When Ag4Ni3Sb2O10 [C2/m] is calculated with r²SCAN+U, the G-modulus is 32.5 GPa, the E is 89.7 GPa, the Poisson's ratio is 0.38, the density ρ is 6.62 g/cm3, the bulk modulus (K) is 122 GPa and the universal anisotropy index (5G_V/G<sub>R</sub> + K<sub>V</sub>/K<sub>R</sub> − 6) is 13.
We ran r²SCAN on ZnAl<sub>2</sub>As<sub>2</sub>Te [#31] and found that its G-modulus is 37 GPa and its E is 94 GPa.
When Sr<sub>2</sub>PdCu [#11] is calculated with r²SCAN, the G-modulus is 18.9 GPa, the E is 48.1 GPa, the Poisson's ratio is 0.27, the density ρ is 5.17 g/cm3, the bulk modulus (K) is 34.7 GPa and the universal anisotropy index (5G_V/G<sub>R</sub> + K<sub>V</sub>/K<sub>R</sub> − 6) is 0.37.
When ordered AgTe<sub>0.5</sub>S<sub>1.5</sub> [#9] is calculated with r²SCAN, the G-modulus is 11.6 GPa, the E is 30.8 GPa, the Poisson's ratio is 0.33, the density ρ is 5.14 g/cm3, the bulk modulus (K) is 26.1 GPa and the universal anisotropy index (5G_V/G<sub>R</sub> + K<sub>V</sub>/K<sub>R</sub> − 6) is 2.0.
We ran r²SCAN on V<sub>2</sub>MoGe [#131] and found that its G-modulus is 116 GPa, its E is 296 GPa, its Poisson's ratio is 0.27, its density ρ is 8.09 g/cm3, its bulk modulus (K) is 218 GPa and its universal anisotropy index (5G_V/G<sub>R</sub> + K<sub>V</sub>/K<sub>R</sub> − 6) is 0.17.
When PtSnF6 [C2/m] is calculated with r²SCAN+rVV10, the G-modulus is 12.8 GPa, the E is 34.6 GPa, the Poisson's ratio is 0.35, the density ρ is 6.27 g/cm3, the bulk modulus (K) is 32.6 GPa and the universal anisotropy index (5G_V/G<sub>R</sub> + K<sub>V</sub>/K<sub>R</sub> − 6) is 7.5.
We ran r²SCAN on KNa<sub>4</sub>Ca<sub>4</sub>(AsO<sub>4</sub>)<sub>4</sub>F [#82] and found that its G-modulus is 35 GPa and its E is 89 GPa.
When Hf3ZnO [Cmcm] is calculated with r²SCAN, the G-modulus is 88 GPa and the E is 224 GPa.
We ran r²SCAN on Cu<sub>3</sub>Sn [#194] and found that its G-modulus is 45 GPa and its E is 119 GPa. As measured, Cu3Sn (Pmmn) has a shear modulus of 41.69 GPa (293 K, from Young's modulus and Poisson's ratio measured in compression). As measured, Cu3Sn (ε, orthorhombic, Cmcm) has a Young's modulus of 133.49 GPa.
We ran r²SCAN on Lu<sub>3</sub>ZnAs<sub>3</sub>Te [#217] and found that its G-modulus is 38 GPa and its E is 93 GPa.
When C<sub>28</sub>H<sub>38</sub>Cl<sub>2</sub>Cu<sub>2</sub>N<sub>2</sub>P<sub>2</sub>PtS<sub>2</sub> [#2] is calculated with r²SCAN+rVV10, the G-modulus is 5.1 GPa, the E is 13.2 GPa, the Poisson's ratio is 0.30, the density ρ is 1.87 g/cm3, the bulk modulus (K) is 10.4 GPa and the universal anisotropy index (5G_V/G<sub>R</sub> + K<sub>V</sub>/K<sub>R</sub> − 6) is 2.3.
We ran r²SCAN+rVV10 on MnPo [#129] and found that its G-modulus is 13 GPa and its E is 31 GPa.
We ran r²SCAN on Ti<sub>2</sub>CoNiIr<sub>2</sub>Al<sub>2</sub> [#115] and found that its G-modulus is 85.8 GPa, its E is 226 GPa, its Poisson's ratio is 0.32, its density ρ is 10 g/cm3, its bulk modulus (K) is 210 GPa and its universal anisotropy index (5G_V/G<sub>R</sub> + K<sub>V</sub>/K<sub>R</sub> − 6) is 1.3.
When CaPdSn [Pnma] is calculated with r²SCAN, the G-modulus is 27 GPa and the E is 71 GPa.
We ran r²SCAN on Zr<sub>2</sub>Nb<sub>2</sub>C<sub>3</sub> [#12] and found that its G-modulus is 141 GPa and its E is 344 GPa.
We ran r²SCAN on strontium dioxide [#15] and found that its G-modulus is 33.1 GPa, its E is 86.8 GPa, its Poisson's ratio is 0.31, its density ρ is 4.53 g/cm3, its bulk modulus (K) is 73.7 GPa and its universal anisotropy index (5G_V/G<sub>R</sub> + K<sub>V</sub>/K<sub>R</sub> − 6) is 0.98. Experimentally, SrO2 (I4/mmm) has a density of 4.78 g/cm³.
When Sn<sub>2</sub>GeO<sub>6</sub> [#136] is calculated with r²SCAN+rVV10, the G-modulus is 111 GPa and the E is 285 GPa.
When Sc<sub>5</sub>ZrCo<sub>6</sub> [#65] is calculated with r²SCAN, the G-modulus is 68.5 GPa, the E is 170 GPa, the Poisson's ratio is 0.24, the density ρ is 5.93 g/cm3, the bulk modulus (K) is 108 GPa and the universal anisotropy index (5G_V/G<sub>R</sub> + K<sub>V</sub>/K<sub>R</sub> − 6) is 0.04.
When ScMgPdAu [#216] is calculated with r²SCAN, the G-modulus is 36.4 GPa, the E is 98.2 GPa, the Poisson's ratio is 0.35, the density ρ is 8.79 g/cm3, the bulk modulus (K) is 109 GPa and the universal anisotropy index (5G_V/G<sub>R</sub> + K<sub>V</sub>/K<sub>R</sub> − 6) is 0.55.
When Sc<sub>2</sub>Ni<sub>3</sub>Rh [#166] is calculated with r²SCAN, the G-modulus is 61.6 GPa, the E is 164 GPa, the Poisson's ratio is 0.33, the density ρ is 7.24 g/cm3, the bulk modulus (K) is 164 GPa and the universal anisotropy index (5G_V/G<sub>R</sub> + K<sub>V</sub>/K<sub>R</sub> − 6) is 0.35.
We ran r²SCAN on TmMgSn [#139] and found that its G-modulus is 42.7 GPa, its E is 105 GPa, its Poisson's ratio is 0.23, its density ρ is 7.00 g/cm3, its bulk modulus (K) is 64.0 GPa and its universal anisotropy index (5G_V/G<sub>R</sub> + K<sub>V</sub>/K<sub>R</sub> − 6) is 0.63.
When Sc<sub>4</sub>Rh<sub>5</sub>Cu [#123] is calculated with r²SCAN, the G-modulus is 66.7 GPa, the E is 175 GPa, the Poisson's ratio is 0.31, the density ρ is 8.01 g/cm3, the bulk modulus (K) is 157 GPa and the universal anisotropy index (5G_V/G<sub>R</sub> + K<sub>V</sub>/K<sub>R</sub> − 6) is 0.04.
When ScCu<sub>5</sub>Zn<sub>2</sub> [#123] is calculated with r²SCAN, the G-modulus is 42.9 GPa, the E is 115 GPa, the Poisson's ratio is 0.34, the density ρ is 7.72 g/cm3, the bulk modulus (K) is 122 GPa and the universal anisotropy index (5G_V/G<sub>R</sub> + K<sub>V</sub>/K<sub>R</sub> − 6) is 3.3.
We ran r²SCAN on Na<sub>4</sub>IrPt<sub>6</sub>Ga<sub>6</sub> [#229] and found that its G-modulus is 44 GPa and its E is 116 GPa.
We ran r²SCAN+rVV10 on PaCl<sub>4</sub>F [#87] and found that its G-modulus is 11 GPa and its E is 27 GPa.
We ran r²SCAN+U+rVV10 on oxovanadium(IV) hydroxide [#15] and found that its G-modulus is 49.0 GPa, its E is 122 GPa, its Poisson's ratio is 0.25, its density ρ is 3.35 g/cm3, its bulk modulus (K) is 77.1 GPa and its universal anisotropy index (5G_V/G<sub>R</sub> + K<sub>V</sub>/K<sub>R</sub> − 6) is 1.1. Experiment gives VO(OH)2 (C2/c) a density of 3.24 g/cm³ (duttonite).
We ran r²SCAN on Cu<sub>3</sub>Au<sub>12</sub>In [#123] and found that its G-modulus is 18.6 GPa, its E is 53.6 GPa, its Poisson's ratio is 0.44, its density ρ is 16.6 g/cm3, its bulk modulus (K) is 147 GPa and its universal anisotropy index (5G_V/G<sub>R</sub> + K<sub>V</sub>/K<sub>R</sub> − 6) is 0.36.
When Sc<sub>5</sub>Al<sub>3</sub> [#123] is calculated with r²SCAN, the G-modulus is 47.7 GPa, the E is 118 GPa, the Poisson's ratio is 0.23, the density ρ is 3.06 g/cm3, the bulk modulus (K) is 73.4 GPa and the universal anisotropy index (5G_V/G<sub>R</sub> + K<sub>V</sub>/K<sub>R</sub> − 6) is 2.0.
We ran r²SCAN on Ti<sub>5</sub>Au<sub>2</sub>C<sub>3</sub> [#166] and found that its G-modulus is 78.5 GPa, its E is 206 GPa, its Poisson's ratio is 0.31, its density ρ is 8.47 g/cm3, its bulk modulus (K) is 182 GPa and its universal anisotropy index (5G_V/G<sub>R</sub> + K<sub>V</sub>/K<sub>R</sub> − 6) is 0.43.
We ran r²SCAN+rVV10 on AuAs3 [I-42d] and found that its G-modulus is 19 GPa and its E is 52 GPa.
We ran r²SCAN on cadmium orthosilicate [#70] and found that its G-modulus is 45.5 GPa, its E is 122 GPa, its Poisson's ratio is 0.34, its density ρ is 6.01 g/cm3, its bulk modulus (K) is 123 GPa and its universal anisotropy index (5G_V/G<sub>R</sub> + K<sub>V</sub>/K<sub>R</sub> − 6) is 0.89. In experiments on Cd2SiO4 (Fddd), the bulk modulus is 119.2 GPa (single crystal, 298 K, single-crystal X-ray diffraction in a diamond-anvil cell to 9.51 GPa).
We ran r²SCAN on Hf<sub>5</sub>In<sub>3</sub> [#123] and found that its G-modulus is 48.2 GPa, its E is 125 GPa, its Poisson's ratio is 0.29, its density ρ is 11.8 g/cm3, its bulk modulus (K) is 101 GPa and its universal anisotropy index (5G_V/G<sub>R</sub> + K<sub>V</sub>/K<sub>R</sub> − 6) is 2.4.